DFT results

| formula | symmetry | system | theory | remark | result | measured |
|---|---|---|---|---|---|---|
| HfNI on HfNCl | - | - | r2SCAN+rVV10 with HSE06 band edges | this method failed a lab check: barrier for holes | hole barrier from HfNCl into HfNI -2.280 eV | - |
| AlB5N5As | P-6m2 | on the lattice of AlB5N5P | rev-vdW-DF2 | - | density of states within about 0.4 eV of the Fermi energy 0.064 states/eV per atom | - |
| KTl₅Br₆ | C2/m | - | r2SCAN+rVV10 | - | shear modulus 6.9 GPa; modulus of elasticity 18.7 GPa; lateral contraction ratio ν 0.35; mass per unit volume 5.95 g/cm3; inverse volume compressibility 21.2 GPa; AU 9.9 | - |
| Ti₃VS₆ | R3̄ | - | DFT (r2SCAN) | - | calculated electronic band gap 0.0 eV | V0.3333TiS2 (alloy): band gap = 0 eV (a metal, no gap) |
| ordered Ba₀.₅Sr₀.₅PtGaSn₂ | Amm2 | - | hybrid DFT (HSE06) | - | lowest ω_opt(Γ) (< 0 if imaginary) 57.94 cm-1 | - |
| TbMg (100) [Pm3̄m] on MoO₃ (100) [Pnma] | - | - | r2SCAN+rVV10 | this method failed a lab check: work of separation | work of interfacial separation 5.85 J/m2 | - |
| ErFeO₃ orthoferrite | - | - | HSEsol | 4f levels left out | calculated smallest valence-to-conduction band separation at the same k-point 3.54 eV | ErFeO3 (Pnma): band gap = 2.1 eV (nanostructure) |
| La₂MoTe₃O₁₂ | Pnma | - | DFT (r2SCAN) | - | dNN(Mo–O) 1.74 Å; dNN(Te–O) 1.86 Å; dNN(La–O) 2.45 Å | - |
| Ca₂HfWO₆ | P2₁/c | - | r2SCAN+U shifted to the HSE06 gap | - | n∞ 2.19; ε∞ 4.78; refractive index at 589 nm 2.11; static electronic birefringence 0.041; birefringence at a wavelength of 589 nm 0.109; direct absorption edge (α = 1 μm⁻¹) 1.70 eV | - |
| PbVTeO₆ | P3̄1c | - | DFT (r2SCAN) | - | max. atomic-sphere spin moment ms 0.78 μ_B | - |
| VO₂ | Fm3̄m | with the lattice vectors of WO₂ | DFT-PBEsol | - | elastic modulus C12 24.64 GPa; elastic modulus C44 36.03 GPa; maximum site-projected spin moment 1.164 μ_B; ν (Hill average) 0.288; longitudinal sound speed in the polycrystalline material 7.435 km s⁻¹; transverse elastic wave velocity in the polycrystal 4.054 km s⁻¹ | - |
| Mn2FeF6 | P42/mnm | - | hybrid DFT (HSE06) | - | maximum absolute site-projected moment within Mn spheres 4.25 μ_B; maximum absolute site-projected moment within Fe spheres 3.48 μ_B | - |
| Y2BiO2 | I4/mmm | - | TM | - | density of states within about 0.4 eV of the Fermi energy 0.121 states/eV per atom | - |
| interface between Bi (0001) and MoN (0001) (δ-MoN type) | - | - | r2SCAN+rVV10 | - | work of separation (WoS) 0.820 J/m2; Young's contact angle 0 degrees; vertical distance across the interface 1.98 Å | - |
| Sc₂AsSe | P4/mmm | neutral interstitial Ar atom, supercell size: 32 atoms | DFT (r2SCAN) | - | maximum change in position of a host atom 0.440 Å | - |
| Na₂CrO₄ | Cmcm | - | DFT (r2SCAN) | - | dNN(Cr–O) 1.63 Å; dNN(Na–O) 2.29 Å | - |